DFT results

formula  space group  case  theory  remark  result  measured
orthorhombic PdGe  -  at 7.5 gigapascals  PBEsol+DMFT  -  electronic specific heat coefficient C_el/T 1.028 mJ/(mol K²)  -
Ni  -  uniaxial [111] strain of +0.75%  PBEsol+DMFT  -  electronic specific heat coefficient C_el/T 23.04 mJ/(mol K²)  unstrained Ni (Fm-3m): Sommerfeld coefficient 7.3 mJ/(mol K²) (below 5 K)
LuCu3Al2  Cmmm  -  r²SCAN  -  hull distance 0.0 meV/atom; cohesive energy 4.28 eV atom⁻¹; D(E_F) 0.35 per eV per atom; band value of the electronic specific heat coefficient 4.98 mJ/(mol K²); mass density 7.64 g/cm^3  -
CaCo4In6(0 0 1)  I-42m  d_slab = 9.5 Å  PBEsol+DMFT  -  electronic specific heat coefficient C_el/T 61.85 mJ/(mol K²)  -
InSbS3  Pnma  -  r2SCAN+rVV10  -  constant-volume heat capacity (Cv, 50 K) 36.0 J/(mol K); constant-volume heat capacity (Cv, 100 K) 72.5 J/(mol K); constant-volume heat capacity (Cv, 200 K) 105.5 J/(mol K); constant-volume heat capacity (Cv, 298 K) 115.5 J/(mol K); constant-volume heat capacity (Cv, 600 K) 122.5 J/(mol K); constant-volume heat capacity (Cv, 1000 K) 124.0 J/(mol K)  -
Sc2Se2Te  Immm  -  GGA-PBEsol  -  min. optical phonon freq. at Γ (imag. as negative) 47.83 cm⁻¹; directionally averaged linear coefficient of thermal expansion (CTE) at 300 K 12.60 10⁻⁶/K; mode-averaged Grüneisen parameter at T = 300 K 1.054; C_p(300 K) 119.85 J/(mol K); S_298.15 186.45 J/(mol K)  -
PdAs2  Pnnm  -  r²SCAN  -  hull distance 22 meV/atom; cohesive energy 3.60 eV atom⁻¹; D(E_F) 0.26 per eV per atom; band value of the electronic specific heat coefficient 1.80 mJ/(mol K²); mass density 7.53 g/cm^3  PdAs2 (Pa-3): density 7.9 g/cm³
LaAuO3  P21/m  -  r²SCAN  -  constant-volume heat capacity (Cv, 50 K) 23.0 J/(mol K); constant-volume heat capacity (Cv, 100 K) 49.0 J/(mol K); constant-volume heat capacity (Cv, 200 K) 83.0 J/(mol K); constant-volume heat capacity (Cv, 298 K) 100.5 J/(mol K); constant-volume heat capacity (Cv, 600 K) 117.5 J/(mol K); constant-volume heat capacity (Cv, 1000 K) 122.0 J/(mol K)  -
PdCr3S6  R-3  -  r²SCAN  -  hull distance 73 meV/atom; cohesive energy 4.04 eV atom⁻¹; D(E_F) 0.38 per eV per atom; band value of the electronic specific heat coefficient 8.9 mJ/(mol K²); mass density 4.28 g/cm^3  -
BaHfRuAs2  I-4m2  -  PBEsol+DMFT  -  electronic specific heat coefficient C_el/T 7.730 mJ/(mol K²)  -
Ir2RhAl3  Cmmm  (001) in-plane biaxial strain of +2%  PBEsol+DMFT  -  electronic specific heat coefficient C_el/T 6.552 mJ/(mol K²)  -
ordered SrMg2Sn0.5Ge1.5  P-4m2  -  r²SCAN  -  hull distance 44 meV/atom; cohesive energy 3.02 eV atom⁻¹; D(E_F) 0.18 per eV per atom; band value of the electronic specific heat coefficient 2.10 mJ/(mol K²); mass density 4.14 g/cm^3; ΔH_f (incl. SOC) -0.485 eV atom⁻¹  -
Fe3RhPt6  P21/m  -  r²SCAN  -  hull distance 62 meV/atom; cohesive energy 5.58 eV atom⁻¹; D(E_F) 0.65 per eV per atom; band value of the electronic specific heat coefficient 15.3 mJ/(mol K²); mass density 16.58 g/cm^3; ΔH_f (incl. SOC) -0.218 eV atom⁻¹  -
Y2RhP  Amm2  -  r²SCAN  -  hull distance 95 meV/atom; cohesive energy 5.54 eV atom⁻¹; D(E_F) 0.16 per eV per atom; band value of the electronic specific heat coefficient 1.52 mJ/(mol K²); mass density 6.17 g/cm^3  -
LaMoN3  R3c  -  r2SCAN, harmonic  -  band-edge frequency ratio f_upper/f_lower of the first phononic bandgap calculated with r2SCAN (1 if no gap exists) 1.18; r2SCAN-calculated energy of zero-point motion 65.9 meV/atom; r²SCAN-calculated S_vib at 298 K 107.0 J/(mol K)  -
CuAl2-type FeGe2(1 0 0)  -  d_slab = 8.7 Å  PBEsol+DMFT  -  electronic specific heat coefficient C_el/T 30.99 mJ/(mol K²)  -
CdAl2  P-3m1  -  r2SCAN, harmonic  -  band-edge frequency ratio f_upper/f_lower of the first phononic bandgap calculated with r2SCAN (1 if no gap exists) 1; r2SCAN-calculated energy of zero-point motion 29.5 meV/atom; r²SCAN-calculated S_vib at 298 K 107.4 J/(mol K)  -
ScZr5Rh6  Cmmm  -  r²SCAN  -  hull distance 62 meV/atom; cohesive energy 6.27 eV atom⁻¹; D(E_F) 0.88 per eV per atom; band value of the electronic specific heat coefficient 24.8 mJ/(mol K²); mass density 8.84 g/cm^3  -
La3InTe2  Immm  -  r2SCAN+rVV10  -  hull distance 26 meV/atom; cohesive energy 4.82 eV atom⁻¹; D(E_F) 0.30 per eV per atom; band value of the electronic specific heat coefficient 4.26 mJ/(mol K²); mass density 6.34 g/cm^3; ΔH_f (incl. SOC) -1.432 eV atom⁻¹  -
NbFe3  Fm-3m  -  r²SCAN  -  hull distance 53 meV/atom; cohesive energy 5.08 eV atom⁻¹; D(E_F) 0.64 per eV per atom; band value of the electronic specific heat coefficient 6.04 mJ/(mol K²); mass density 8.27 g/cm^3  -
Mo2CrRh9  P4/mmm  -  r²SCAN  -  hull distance 23 meV/atom; cohesive energy 5.51 eV atom⁻¹; D(E_F) 0.74 per eV per atom; band value of the electronic specific heat coefficient 20.9 mJ/(mol K²); mass density 11.62 g/cm^3  -
amorphous Zr0.54Hf0.27Ti0.19O2  -  -  r2SCAN+rVV10  a learned potential made the glass  phonon contribution to the entropy at 300 K 2.26 k_B per atom; vibrational zero-point energy 69.5 meV/atom  -
Li4ZnRuO6  C2  -  r²SCAN  -  hull distance 32 meV/atom; cohesive energy 4.31 eV atom⁻¹; D(E_F) 0.23 per eV per atom; band value of the electronic specific heat coefficient 6.4 mJ/(mol K²); mass density 4.52 g/cm^3  -
La4Pd9Al24  P-1  -  r²SCAN  -  hull distance 0.0 meV/atom; cohesive energy 4.48 eV atom⁻¹; D(E_F) 0.21 per eV per atom; band value of the electronic specific heat coefficient 18.1 mJ/(mol K²); mass density 5.45 g/cm^3  -
BaRu2SnO6  P4/mmm  -  PBEsol+DMFT  -  electronic specific heat coefficient C_el/T 68.16 mJ/(mol K²)  -
CaSi2B2O8  Pnma  -  r²SCAN  -  S_vib(50 K) 5 J/(mol K); S_vib(100 K) 29 J/(mol K); S_vib(200 K) 92 J/(mol K); S_vib(298 K) 155 J/(mol K); S_vib(600 K) 315 J/(mol K); S_vib(1000 K) 460 J/(mol K)  standard entropy 155.3 J/(mol K) (298.15 K, evaluated compilation)
Sr3Rh2Zn9  Immm  -  r²SCAN  -  hull distance 44 meV/atom; cohesive energy 2.41 eV atom⁻¹; D(E_F) 0.45 per eV per atom; band value of the electronic specific heat coefficient 14.7 mJ/(mol K²); mass density 6.37 g/cm^3  -
MoTe2  -  nanosheet, under an in-plane biaxial strain of +0.8%  PBEsol+DMFT  -  electronic specific heat coefficient C_el/T 1.689 mJ/(mol K²)  -
YRhAg  P63/mmc  -  r²SCAN  -  hull distance 101 meV/atom; cohesive energy 4.63 eV atom⁻¹; D(E_F) 0.52 per eV per atom; band value of the electronic specific heat coefficient 3.66 mJ/(mol K²); mass density 8.59 g/cm^3  -
Cu3Au-type HfIr3  -  -  r²SCAN  -  constant-volume heat capacity (Cv, 50 K) 32.4 J/(mol K); constant-volume heat capacity (Cv, 100 K) 72.0 J/(mol K); constant-volume heat capacity (Cv, 200 K) 91.6 J/(mol K); constant-volume heat capacity (Cv, 298 K) 96.0 J/(mol K); constant-volume heat capacity (Cv, 600 K) 98.8 J/(mol K); constant-volume heat capacity (Cv, 1000 K) 99.6 J/(mol K)  -
B19 TiAu martensite  -  uniaxial [010] strain of +0.75%  PBEsol+DMFT  -  electronic specific heat coefficient C_el/T 15.806 mJ/(mol K²)  -
Nb3TeS5  P31m  -  PBEsol+DMFT  -  electronic specific heat coefficient C_el/T 15.588 mJ/(mol K²)  -